Calculated properties

With HSE06, we obtain for monoclinic Cu₃KTe₂ (C2/m, No. 12) a computed least direct gap of 1.36 eV, a computed band gap with spin-orbit coupling of 1.27 eV and a computed least direct gap with spin-orbit coupling of 1.27 eV.
With HSE06, we obtain for CdAs2 (P41212) a computed least direct gap of 1.55 eV and a computed band gap with spin-orbit coupling of 1.51 eV. In experiments on CdAs2 (tetragonal, I4122), the band gap is 1.0 eV.
Calculations on monoclinic Bi₃CaO₁₃P₃ (P2₁/m, No. 11) with r2SCAN yield a computed least direct gap of 2.54 eV and a computed band gap with spin-orbit coupling of 2.13 eV.
Calculations on NbSbO4 (Pna21) with HSE06 yield a computed least direct gap of 3.83 eV. Measurements on it find a band gap of 3.1 eV (powder, diffuse reflectance).